Calculated properties

compound, space group, system, functional, remark, result, observed
Sc6AsP2Se3, "C2/m, #12", -, r²SCAN, -, reflectance at 450 nm 32 %; reflectance at 550 nm 28 %; reflectance at 633 nm 25 %; reflectance at 650 nm 25 %, -
BaMnBi2O8 (barium manganese bismuth oxide), "C2/m, #12", -, PBEsol+DMFT, -, calculated Eg 1.9 eV, -
La2MgO4 (lanthanum magnesium oxide), "Cmce, #64", free carriers (electrons), HSE06 + spin-orbit coupling, -, thermopower at 600 K for a doping level of 1e+18 cm⁻³ -570 μV/K; thermopower at 600 K for a doping level of 1e+19 cm⁻³ -373 μV/K; thermopower at 600 K for a doping level of 1e+20 cm⁻³ -184 μV/K; thermopower at 600 K for a doping level of 1e+21 cm⁻³ -48 μV/K, -
AlNiBO4(010), "Pnma, #62", -, r2SCAN+U, -, surface IP 5.3 eV, -
Sr2Pd4Sn3Ge (strontium palladium tin germanide), "P-4m2, #115", -, r²SCAN, -, occupation n_4d per Pd atom 9.4; DOS-weighted average of E − EF over occupied Pd 4d states -3.30 eV; occupation n_5s per Sn atom 1.5; DOS-weighted average of E − EF over occupied Sn 5s states -7.52 eV; occupation n_5p per Sn atom 2.9; DOS-weighted average of E − EF over occupied Sn 5p states -2.74 eV, -
Al2SeSCl2, Pm, -2.4% uniaxial strain along [010], GW (G₀W₀@HSE06), -, calculated Eg 5.8 eV, -
Ni3Sn4, C2/m, -, r2SCAN+rVV10, -, formation energy -0.2 eV atom⁻¹, formation enthalpy -177.3 kJ/mol
Rb3Tl3MnCl8 (rubidium thallium manganese chloride), "R-3m, #166", -, r2SCAN+U+rVV10, -, formation energy -1.7 eV atom⁻¹, -
Mn-Ni compound MnNi5, -, "film, in (10-10) orientation,, ~7 Å slab cut parallel to {11-20} of the hexagonal parent structure, with Pd occupying the outermost Ni sites", GGA-PBEsol, -, net spin moment 1.0 μB per atom, -
Hf3GeO8, "P-43m, #215", free carriers (electrons), HSE06 + spin-orbit coupling, -, highest power factor normalised by the relaxation time at 300 K 9.6 ×10¹⁰ W/(m K² s); highest power factor normalised by the relaxation time at 600 K 24 ×10¹⁰ W/(m K² s); highest power factor normalised by the relaxation time at 900 K 33 ×10¹⁰ W/(m K² s), -
Zr-Ti-W compound ZrTi2W, "P4/mmm, #123", -, SCAN, -, V/N 18 A^3/atom, -
WRu7, P-6m2, dilute Au solute, r²SCAN, it replaces Ru, E_sol at the solubility limit 0.91 eV; ΔV 3.0 Å³ per solute atom, -
CaGa2As2 (calcium gallium arsenide), "P63/mmc, #194", "Si at the As position (Si(As)), at the allowed chemical potentials that minimize its formation energy", r2SCAN with HSE06 band edges, -, energy of formation for net charge 0 with the electron chemical potential at the VBM 0.17 eV; energy of formation for net charge -1 with the electron chemical potential at the VBM 0.18 eV, -
ScMgB4 (scandium magnesium boride), "Pmma, #51", -, r2SCAN with the coupling to phonons, -, r2SCAN Sommerfeld coefficient 2.48 mJ/(mol K²), -
tin(II) oxalate(11-1), "C2/c, #15", "outermost layer SnO, subsurface O, from the bulk band edges", r2SCAN+rVV10, -, surface IP 6.1 eV, -
AlGaMgTe3Se, "P1, #1", free carriers (electrons), r2SCAN + spin-orbit coupling, -, highest power factor normalised by the relaxation time at 300 K 4.5 ×10¹⁰ W/(m K² s); highest power factor normalised by the relaxation time at 600 K 15 ×10¹⁰ W/(m K² s); highest power factor normalised by the relaxation time at 900 K 26 ×10¹⁰ W/(m K² s), -
Rh3Sn2Sb2 (rhodium tin antimonide), "P21/c, #14", -, r²SCAN, -, occupation n_5s per Sb atom 1.6; DOS-weighted average of E − EF over occupied Sb 5s states -9.73 eV; occupation n_5p per Sb atom 3.1; DOS-weighted average of E − EF over occupied Sb 5p states -3.51 eV, -
Dy5Se6S, C2/m, -, r2SCAN+rVV10, -, formation energy -2.2 eV atom⁻¹, -
Ti-Mn compound Ti5Mn3, "P4/mmm, #123", -, r²SCAN, -, interband part of Im ε(ω) at a photon energy of 3 eV 25; interband part of Im ε(ω) at a photon energy of 5 eV 9.4, -
Fe-Ir-Pd compound Fe3IrPd12, "P4/mmm, #123", -, r²SCAN, -, occupation n_3d per Fe atom 6.3; DOS-weighted average of E − EF over occupied Fe 3d states -4.14 eV; occupation n_4d per Pd atom 9.3; DOS-weighted average of E − EF over occupied Pd 4d states -3.01 eV; occupation n_5d per Ir atom 7.9; DOS-weighted average of E − EF over occupied Ir 5d states -2.65 eV, -
Nb-Mo-Al compound Nb14MoAl, "P4/mmm, #123", -, r²SCAN, -, PDOS(EF) of niobium 4d orbitals per eV per atom of Nb 1.01; PDOS(EF) of molybdenum 4d orbitals per eV per atom of Mo 0.77; PDOS(EF) of aluminum 3p orbitals per eV per atom of Al 0.31, -
zinc orthoborate, "P-1, #2", free holes, HSE06 + spin-orbit coupling, -, thermopower at 600 K for a doping level of 1e+18 cm⁻³ 744 μV/K; thermopower at 600 K for a doping level of 1e+19 cm⁻³ 545 μV/K; thermopower at 600 K for a doping level of 1e+20 cm⁻³ 347 μV/K; thermopower at 600 K for a doping level of 1e+21 cm⁻³ 148 μV/K, -
LaIr2SnSb (lanthanum iridium tin antimonide), "P4/nmm, #129", -, HSE06, -, calculated Eg 0.0 eV, -
ZnO(10-10) contacted by LaZn4, -, -, r²SCAN, -, specific interfacial energy -0.79 J/m², -
Nb-W-Au compound NbWAu2, "Pmmm, #47", keeping the NbWIr2 lattice, PBEsol+DMFT, -, max. long-lived d moment (PM state) 0.146 μB; largest instantaneous d-shell magnetic moment 1.728 μB; quasiparticle mass renormalisation 1.048, -
Mg2ZnN2, C2/m, "(100) surface, 18.5 Å film", HISS, -, surface IP 5.3 eV, -
Sr6Se5 (strontium selenide), "C2/m, #12", -, r2SCAN + spin-orbit coupling, "The undoped crystal's own electrons and holes change the coefficient by 10 μV/K or more up to 10¹⁸ per cm³ at 300 K, up to 10²⁰ at 600 K and up to 10²⁰ at 900 K, and the second set's often at heavier doping and lower temperature too. Those values, of which some even have their sign reversed, hang on the gap, and on giving electrons and holes the same relaxation time. r2SCAN usually makes a gap too narrow. HSE06 gives these bands a gap of 0.71 eV", ni(300 K) 3.5e+16 cm⁻³; ni(600 K) 5.9e+18 cm⁻³; ni(900 K) 3.8e+19 cm⁻³, -
SrZnAs2 (strontium zinc arsenide), "Pnma, #62", -, r²SCAN, -, interband part of Im ε(ω) at a photon energy of 3 eV 11; interband part of Im ε(ω) at a photon energy of 5 eV 14, -
LaPdAl4, Cmcm, "(010) surface, ending in half a plane of Al over Al", r²SCAN, -, surface energy per unit area 1.2 J/m², -
ferroelectric orthorhombic hafnium oxide, -, vacancy-F pair (V(O)–F(O)), HSE06, -, magnetic moment (q = +3) 0 μB; magnetic moment (q = +2) 1 μB; magnetic moment (q = +1) 0 μB; magnetic moment (q = 0) 1 μB; magnetic moment (q = -1) 0 μB; magnetic moment (q = -3) 0 μB, -
Ru-Rh-Pt compound Ru4RhPt4, "I4/mmm, #139", Ru-99 Moessbauer spectrometry, r²SCAN, -, Ru IS vs. Ru metal -0.14 mm/s; nuclear quadrupole coupling constant of ruthenium -0.13 mm/s; electric field gradient (EFG) Vzz at ruthenium nuclei -1.63 ×10²¹ V/m²; EFG asymmetry parameter η at the Ru site 0.57, -
Yb2Ru3Ga10, P4/mbm, -, r²SCAN, -, density of states at the Fermi energy 0.71 per eV per atom, -